DFT results

Mn4GaSiC2 (space group P-6m2) was studied in r2SCAN, where its CIELAB lightness equals 79, its CIELAB red-green coordinate a* equals 0.00, its CIELAB b* equals 6 and its chroma in the CIE L*a*b* colour space equals 6.
Within r2SCAN, Ag3CsF6 (space group P1, triclinic) is found to have an average QTAIM atomic volume of Cs of 30.9 Å3, an average QTAIM atomic volume of Ag of 17.7 Å3 and an average QTAIM atomic volume of F of 14.3 Å3.
Within LDA, Ga3As3Te4Se2 (space group P-1) is found to have a calculated VBM–CBM gap of 0.0 eV.
a MgN5O2P3Sr(001) slab (space group P21/c, monoclinic) (outermost layer P, subsurface 2 N, from the bulk band edges) was studied in HSE06, where its surface electron affinity equals 0.7 eV.
Within r2SCAN, Zn(OH)2 (space group P212121) (remark: signs depend on the cell's orientation) is found to have a piezoelectric strain coefficient d14 of -16.6 pC/N, a piezoelectric strain coefficient d25 of -8.3 pC/N and a piezoelectric strain coefficient d36 of -11.1 pC/N.
Within HSE06, a Si–Se defect pair (Si_{i}–Se_{Si}) in diamond cubic Si (space group Fd-3m, cubic) (remark: Se_Si–Si_i(0) has rearranged away from the named sites) is found to have a magnetic moment (q = 0) of 0 μB.
Ag2SSe3SiZn (space group Cm, monoclinic) was studied in r2SCAN, where its lowest q = 0 optical phonon frequency ν_opt (minus sign if imaginary) equals 40.83 cm^-1.
Cl6MoTl2 (space group I4/mmm, tetragonal) was studied in r2SCAN+U+rVV10, where its net spin moment equals 0.0 μB/atom.
Fd-3m YRh2(100) on Pbca HfO2(010) was studied in r2SCAN+rVV10 (remark: this method failed a lab check: work of separation), where its work of separation (WoS) equals 2.61 J/m^2.
CuIrNi2 (space group Cmmm, orthorhombic) was studied in r2SCAN (remark: metallic, and in good metals electrons carry most of the heat), where its B/G ratio equals 2.26, its P-wave velocity VP equals 5.39 km/s, its sound velocity vT (shear mode) equals 2.84 km/s, its average speed of sound equals 3.18 km/s, its Debye temperature TD equals 416 K and its minimal lattice thermal conductivity (k_min) equals 1.2 W/m·K.
Eu on the Sr site (EuSr) in GeO5Sr3 (space group P4/ncc, tetragonal) (Wyckoff site 8f, x = 0.06, y = 0.94, z = 0.25) was studied in r2SCAN with HSE06 band edges, where its zero-phonon transition energy for hole capture by the q = 0 defect equals 2.66 eV.
Within r2SCAN, Mg4Zr5 (space group I4/mmm, tetragonal) is found to have a calculated VBM–CBM gap of 0.0 eV.
Within r2SCAN+rVV10, Cs3KTe6Th2 (space group C2/m, monoclinic) is found to have a principal EFG component Vzz at the K site of 1.58 ×10²¹ V/m², an EFG asymmetry (K) of 0.47, a magnitude of the K quadrupole coupling constant of 2.30 MHz, a maximum potassium nuclear quadrupole resonance (NQR) frequency of 1.19 MHz, a principal EFG component Vzz at the Th site of -10.9 ×10²¹ V/m² and an EFG asymmetry (Th) of 0.87.
Within r2SCAN+rVV10, As3PSn2Zn2 (space group C2, monoclinic) is found to have a mean on-site interatomic force constant (IFC) for Zn of 105 N/m, a mean on-site interatomic force constant (IFC) for Sn of 176 N/m, a mean on-site interatomic force constant (IFC) for As of 160 N/m and a mean on-site interatomic force constant (IFC) for P of 168 N/m.
Ta on the Mo site (TaMo) in AgMoO6P (space group P21/c, monoclinic) (lattice site 4e (0.38, 0.6, 0.13), growth environment where the defect forms most readily) was studied in r2SCAN with HSE06 band edges, where its defect formation energy E^f for a mid-gap Fermi level equals 1.60 eV.
Within r2SCAN+rVV10, C24H44Cu2O10 (space group P-1, triclinic) is found to have an elastic modulus c45 of -1.2 GPa, an elastic modulus c46 of -0.2 GPa and an elastic modulus c56 of -0.5 GPa.
Within r2SCAN, Pd2SiY2 (space group C2/c, monoclinic) is found to have an Y-4d N(EF) per eV per Y atom of 0.55, a Pd-4d N(EF) per eV per Pd atom of 0.10 and a Si-3p N(EF) per eV per Si atom of 0.27.
Within r2SCAN, Sc8GeAs3Se4 (space group R-3m) is found to have an electronic DOS at the Fermi energy of 0.37 per eV per atom.
Al3As3B2P2 (space group R3m, rhombohedral) was studied in PBEsol, where its hole effective mass (harmonic mean over directions) equals 0.285 mₑ, its G_Hill equals 52.90 GPa, its E_Hill equals 133.1 GPa, its C11 equals 159.3 GPa and its C12 equals 48.71 GPa.
CoMn2O6 (space group C2/m, monoclinic) was studied in r2SCAN+U+rVV10, where its formation energy relative to the convex hull equals 122 meV/atom and its D_calc equals 4.75 g/cm³.
a double perovskite Ca2O6SbSc(010) slab (8.5 Å thick film) was studied in HSE06, where its surface electron affinity equals 3.2 eV.
As measured, CeO2 (Fm-3m) has a smallest direct gap of 3.27 eV (cubic fluorite, powder, UV-vis absorption). Within M05, ceria (CeO2) is found to have a calculated smallest direct gap of 4.551 eV.
Experimentally, O3Re (Pm-3m) has a band gap of 0 eV (metallic, no gap). cubic O3Re was studied in r2SCAN+D3(BJ)-ATM, where its calculated VBM–CBM gap equals 0.0 eV.
Mg2RhGe (space group R3m) was studied in r2SCAN, where its electronic DOS at the Fermi energy equals 0.26 per eV per atom.
Within r2SCAN, CoNiSe4 (space group P21/c, monoclinic) is found to have a volume of 18 Å3/atom.
Within HSE06, GaInS2Te2Zn (space group P1, triclinic) is found to have a calculated VBM–CBM gap of 2.1 eV.
AgBr2K (space group P4/mmm, tetragonal) (SL with (m, n) = (1, 1)) was studied in HSE06@PBE, where its calculated VBM–CBM gap equals 2.3 eV.
C10H10O4S2 (space group P-1, triclinic) (P = 6 GPa) was studied in MGGAC, where its me* equals 1.27 mₑ.
Within r2SCAN, CrPd2Rh (space group P4/mmm, tetragonal) is found to have an interband contribution to ε2 at 0.5 eV of 143, an interband contribution to ε2 at 0.75 eV of 75, an interband contribution to ε2 at 1 eV of 49, an interband contribution to ε2 at 1.25 eV of 33, an interband contribution to ε2 at 1.5 eV of 27 and an interband contribution to ε2 at 2 eV of 16.
Within r2SCAN, GaSb3Ti2 (space group P-4m2, tetragonal) is found to have a DOS at EF with SOC of 0.43 per eV per atom.
V6Mo (space group R-3) (+3% biaxial strain in the (0001) plane) was studied in HSE06, where its density of electronic states g(E) within roughly 0.2 eV on either side of the Fermi level equals 0.912 states/eV per atom, its strain energy equals -4.555 meV/atom and its direction-averaged in-plane stress σip (positive for tension) equals -0.592 GPa.
AgF6NaRb2 (space group Fm-3m, cubic) was studied in r2SCAN, where its DOS effective mass md* of the conduction band equals 3.9 mₑ, its effective density of states in the conduction band at 300 K equals 1.9e+20 per cm³, its separation between the lowest conduction band and the next one of the same spin equals 0.11 eV, its mh* equals 11 mₑ, its m*_DOS,h equals 11 mₑ and its Nv at 300 K equals 8.9e+20 per cm³.